DFT results

sodium aluminum fluoride Na3AlF6 (space group Fm-3m) / r2SCAN / calculated band gap 7.0 eV
potassium lithium telluride KLiTe (space group P4/nmm), (001) in-plane biaxial strain of +2%, no out-of-plane cell relaxation / SevenNet-l3i5 (machine-learned potential) / wavenumber of the lowest-lying optical phonon at the Brillouin zone centre (negative if imaginary) 59.15 1/cm
sodium niobium oxide NaNbO3 (space group R32) / r2SCAN / theoretical density 4.31 g cm⁻³ / decomposition energy ΔEd (compound minus competing phases) 135 meV atom⁻¹ / atomization energy per atom 5.81 eV/atom [experiment: NaNbO3 (orthorhombic, Pbcm): density 4.55 g/cm³]
Sb2(AsO4)(PO4) (space group Pm) / r2SCAN / static εr 20
europium beryllium aluminum oxide EuBe3Al2O7 (space group P3m1) / r2SCAN / volume per atom 9 A^3/atom
tetragonal YPO4 / PBEsol / volume per atom 12 A^3/atom [experiment: volume 11.90 Å³/atom (diffraction)]
Lu2YS4 (space group Cmmm) / r2SCAN / width of the transparency window above the lowest plasmon 1.57 eV / energy width of the hyperbolic regime 0.22 eV / CIELAB chroma 14 / lightness L* 39 / a* (CIE 1976 L*a*b*) -3 / color coordinate b* -13
B2 ZrRu (space group Pm-3m) / LDA / calculated band gap 0.0 eV
indium telluride InTe (space group C2/m) / r2SCAN+rVV10 / me* 0.27 m₀ [experiment: InTe (tetragonal, I4/mcm): electron mass 0.09 m_e]
intermetallic Au3Pb (space group Pm-3m) / EAM (force field) (remark: without LO-TO splitting) / maximum zone-center phonon frequency (no LO-TO splitting) 115 1/cm
intermetallic Mg2La (space group Fd-3m) / PBE / volume per atom 28 A^3/atom [experiment: volume 28.27 Å³/atom (diffraction)]
copper chromium oxide CuCr3O6 (space group R3), transition: Curie / r2SCAN linear response, mean field / Curie temperature TC in the mean-field approximation (linear-response method) 670 K
β-InSe / r2SCAN+rVV10 / theoretical density 5.44 g cm⁻³ / decomposition energy ΔEd (compound minus competing phases) -41 meV atom⁻¹ / atomization energy per atom 3.33 eV/atom [experiment: density 5.55 g/cm³ (hexagonal)]
MoSi2P4 (space group P63/mmc) / r2SCAN+rVV10 with independent particles and HSE06's gap, at long wavelengths / Δn(ω→0) in the IPA 0.423 / index of refraction n(λ → ∞) at the independent-particle level 3.58
Ba5Ta4O15 (space group P-3m1) / r2SCAN / enthalpy of formation -3.3 eV/atom
lanthanum thallium hydride La3TlH (space group Pm-3m) / r2SCAN / enthalpy of formation -0.4 eV/atom